Calculated properties

r²SCAN run on monoclinic F4Hf (space group P2_1/c) finished: formation energy = -4.08 eV per atom [experiment: F4Hf (C2/c): formation enthalpy -1929 kJ/mol]
HSE06 run on gamma-Li3O4P finished: computed band gap = 7.89 eV [experiment: optical gap 8.16 eV (single crystal, 293 K, optical absorption edge at K = 100 cm-1)]
HSEsol run on trigonal MoNbS3Se (space group P3m1), ε_[11-20] = -1.5%, uniaxial finished: density of states within about 0.2 eV of the Fermi level = 0.371 states/eV per atom
HSE06 + SOC run on orthorhombic Ba3CF7O3Sc (space group Cmcm), electron carriers (remark: The electrons are so heavy that they may hop rather than move in bands, which the calculation assumes) finished: highest power factor over relaxation time (300 K) = 2.8 ×10¹⁰ W/(m K² s), highest power factor over relaxation time (600 K) = 3.1 ×10¹⁰ W/(m K² s)
r2SCAN+rVV10 run on monoclinic Cl6HgRu (space group C2/m) finished: mean electron effective mass = 11.00 electron masses
PBEsol+D3(BJ) run on tetragonal O2Si (space group I-42d), substitutional Pb impurity at the Si site (PbSi), 1 of 16 replaced (remark: doubtful: it includes the strain energy of another functional's geometry) finished: substitution energy = 7.36 eV
r²SCAN run on tetragonal Co3MgSc4 (space group P4/mmm) finished: states at the Fermi level per eV per atom of its element (Sc 3d) = 0.32, states at the Fermi level per eV per atom of its element (Co 3d) = 0.13
r²SCAN run on monoclinic GaO9V3 (space group C2/c) finished: bulk modulus = 44 GPa
r²SCAN run on monoclinic Ge4Pt2Y3 (space group C2/m) finished: plasma frequency = 3.07 eV, rms Fermi velocity = 4.42 ×10⁵ m/s, resistivity times mean free path = 25.5 ×10⁻¹⁶ Ω m², lowest plasma frequency = 2.62 eV, highest plasma frequency = 3.65 eV, resistivity times mean free path along best axis = 19.7 ×10⁻¹⁶ Ω m²
r²SCAN run on CuAu-I ordered As2GaIn, Si–S defect pair (SiGa–SAs), alloy in an ordered configuration finished: lowest energy found relative to the nearest pair (charge +2, 4.84 Å apart) = -0.30 eV, lowest energy found relative to the nearest pair (charge +2, 5.01 Å apart) = -0.33 eV
r²SCAN run on orthorhombic InPt2Sr (space group Pmma) finished: permittivity at 633 nm (ε1) = -7.3, permittivity at 633 nm (ε2) = 15
r²SCAN run on orthorhombic Au5La6Zn (space group Immm) finished: mean Bader charge (La) = 1.45 e, mean Bader charge (Au) = -1.56 e, mean Bader charge (Zn) = -0.88 e
r2SCAN, from the optical spectrum run on orthorhombic perovskite CaIrO3 finished: plasma energy of the free electrons = 1.94 eV
r2SCAN+rVV10 run on triclinic C12H19Cl3N2O (space group P1) finished: nearest neighbours (H–O) = 0.98 Å, nearest neighbours (H–N) = 1.01 Å, nearest neighbours (C–H) = 1.08 Å, nearest neighbours (C–N) = 1.37 Å, nearest neighbours (C–C) = 1.38 Å, nearest neighbours (C–Cl) = 1.73 Å
r²SCAN run on monoclinic CoGe3Zr3 (space group C2/m) finished: mean Bader basin volume (Zr) = 15.1 Å³, mean Bader basin volume (Co) = 14.8 Å³, mean Bader basin volume (Ge) = 20.6 Å³
r2SCAN+rVV10 run on 2D heterostructure arsenene/MoS2 finished: binding energy = 14.37 meV/Å², spacing = 3.535 Å, interface dipole = -0.05 eV
r²SCAN run on orthorhombic O2Sn3Sr7 (space group Cmmm) finished: resistivity times mean free path along worst axis = 123 ×10⁻¹⁶ Ω m²
HSE06+D3(BJ) run on Bi2OS2 (space group P4/nmm) finished: mean electron effective mass = 0.20 electron masses
LDA run on rhombohedral BiSbSe5Sn2 (space group R3m) finished: volume = 26.7 Å³ per atom
r2SCAN+rVV10 run on monoclinic AsSn3Te2(001) slab (space group C2/m), 13.1 Å thick finished: work function = 4.73 eV
r²SCAN run on trigonal B3BaF2N3 (space group P-3) finished: density = 3.50 g/cm³, energy above competing phases = 35 meV/atom, cohesive energy = 6.34 eV/atom
HSE06 run on orthorhombic Al2CdTe4 (space group Pmm2) finished: computed least direct gap = 1.42 eV
G₀W₀@r2SCAN run on trigonal Ba2MgSn6 (space group P-3m1) finished: lifetime of electrons at 2 eV by G0W0 = 9.2 fs, inelastic mean free path of electrons at 2 eV by G0W0 = 4.8 nm, inelastic mean free path of electrons at 5 eV by G0W0 = 1.0 nm, lifetime of holes at 2 eV by G0W0 = 7.3 fs, inelastic mean free path of holes at 2 eV by G0W0 = 3.0 nm
HSE06 + SOC run on monoclinic As6BaPt4 (space group C2/c) finished: undoped Seebeck coefficient (third, 600 K) = 166 μV/K, undoped Seebeck coefficient (third, 900 K) = 78 μV/K